L12 MgAg3 [Pm-3m], -0.8% biaxial strain in the (001) plane by EAM (force field) => strain energy Es 0.367 meV atom⁻¹, average in-plane stress (σxx + σyy)/2 (tensile > 0) -0.426 GPa
WPt2 [Immm], neutral Pt_W center, 27-atom cell by DFT (r2SCAN) => N(E) within ~0.4 eV of EF 0.579 states/eV per atom
demicheleite-(I) (BiSI), (010) face, 6.2 Å film by DFT (PBEsol) => surface electron affinity (EA) 4.12 eV; vs measured: BiSI (Pnma): surface electron affinity 4.3 eV (film, nanostructure, UPS ionisation energy minus optical gap)
TlBO3 [R-3c] by hybrid DFT (HSE06) => calculated direct gap Eg^dir 2.79 eV
BaAg5 [P6/mmm] by DFT (r2SCAN) => formation energy -0.16 eV atom⁻¹
Ti5Sn3S [P63/mcm] by DFT (r2SCAN) => magnetic moment per atom 0.00 μB/atom
zinc-blende CdSe [F-43m], -1.6% uniaxial strain along [001] by bond-order (force field) => strain energy Es 0.855 meV atom⁻¹, axial stress under uniaxial loading (tensile positive) -0.577 GPa
LiMgF3 [R3c] by hybrid DFT (HSE06) => calculated direct gap Eg^dir 10.12 eV
Ba3TiO5 [I4/mcm] by DFT (PBE) => ρ 5.52 g/cm3, energy relative to the most stable decomposition products 7 meV atom⁻¹, cohesive energy 5.86 eV atom⁻¹
zinc-blende BP [F-43m], +0.8% uniaxial strain along [001] by DFT (PBEsol) => electron band mass 0.31 m₀; vs measured: unstrained BP (zincblende, F-43m): electron mass 0.67 m_e (300 K)
LaPtGe [I41md] by r2SCAN+rVV10 => ρ 9.88 g/cm3, energy relative to the most stable decomposition products -65 meV atom⁻¹, cohesive energy 6.00 eV atom⁻¹, total DOS at the Fermi energy 0.56 per eV per atom
BaSrSn [P4/nmm] by DFT (r2SCAN) => ρ 4.45 g/cm3, energy relative to the most stable decomposition products 47 meV atom⁻¹, cohesive energy 3.11 eV atom⁻¹